When tetragonal LaMg₂Si₂ (I4/mmm, no. 139) is calculated with SCAN+rVV10, the volume is 21.3 Å^3/atom. We ran DFT (r2SCAN) on moganite-type aluminium phosphate and found that its ε_∞ is 2.33, its ionic dielectric constant is 2.18, its optical refractive index is 1.53, its birefringence Δn is 0.011, its R (below E_g) is 0.043 and its electronic polarizability is 5.65 Å³ per formula unit. In experiments on AlPO4 (P3221), the electronic permittivity is 2.32 (in the basal plane, optical value quoted from Weber's handbook). In experiments on AlPO4 (berlinite), the refractive index is 1.529 (at 589 nm, single tabulated index). When tetragonal ordered PtSe₀.₅S₀.₅ (P-4m2, no. 115) (at 300 K) is calculated with DFT (r2SCAN), the median mean free path of heat-carrying phonons is 220 nm, the median heat-carrier speed is 2.4 km s⁻¹ and the κ-weighted median phonon relaxation time is 82 ps. When the (10-11) surface plane of C36 NbZn₂ is calculated with DFT (r2SCAN), the surface energy is 2.04 J/m². We ran DFT (r2SCAN) on trigonal LaNiIrO₆ (P312, no. 149) and found that its average spin moment m_s per Ni site including the moments it induces is 0.89 μB and its average spin moment m_s per Ir site including the moments it induces is 2.67 μB. When trigonal BiTiTaO₆ (P-31c, no. 163) is calculated with r²SCAN shifted to the HSE06 gap, the photon energy at which the direct absorption coefficient reaches 1 μm⁻¹ is 3.42 eV, the theoretical blueshift of the absorption onset from the bandgap is 0.44 eV, the photon energy at which the direct absorption coefficient reaches 10 μm⁻¹ is 4.20 eV, the direct contribution to the absorption coefficient at 589 nm is 0.00 per μm and the ideal PCE at 0.5 μm absorber thickness (direct transitions only) is 1.4 %. When hexagonal V₄GaC₃ (P6₃/mmc, no. 194) is calculated with DFT (r2SCAN) (remark: metallic, and in good metals electrons carry most of the heat), the electronic contribution to the thermal conductivity at 300 K (Wiedemann–Franz law) is 22 W/m-K, the ratio of bulk to shear moduli (K/G) is 1.36, the v_l is 8.69 km s⁻¹, the shear sound velocity is 5.30 km s⁻¹, the average sound velocity is 5.85 km s⁻¹, the Debye temperature (Θ_D) is 800 K and the κ_ph,min is 2.3 W/m-K. When rhombohedral Ba₂Nb₃WO₁₂ (R-3m, no. 166) is calculated with hybrid DFT (HSE06), the max. abs. magnetic moment per W atom (within atomic spheres) is 0.44 μB. When Mn2FeIr (I-4m2) is calculated with DFT (r2SCAN), the shear modulus μ is 83.0 GPa, the modulus of elasticity is 212 GPa, the Poisson's coefficient ν is 0.28, the crystal density is 11 g/cc, the bulk modulus is 157 GPa and the Ranganathan–Ostoja-Starzewski anisotropy index is 1.5. When electron carriers in triclinic CsSb₂S₄ (P-1, no. 2) is calculated with r²SCAN + SOC, the (S²σ/τ)_max at T = 300 K is 6.1 ×10¹⁰ W/(m K² s), the (S²σ/τ)_max at T = 600 K is 14 ×10¹⁰ W/(m K² s) and the (S²σ/τ)_max at T = 900 K is 20 ×10¹⁰ W/(m K² s). When nisbite (nickel diantimonide) is calculated with DFT (r2SCAN), the incompressibility is 96 GPa. When interstitial hydrogen in cubic In₇GeIrO₈ (F-43m, no. 216) (in the growth that favours it most) is calculated with r²SCAN with HSE06 band edges, the formation energy ΔE_f with the Fermi level at the center of the bandgap is -0.07 eV.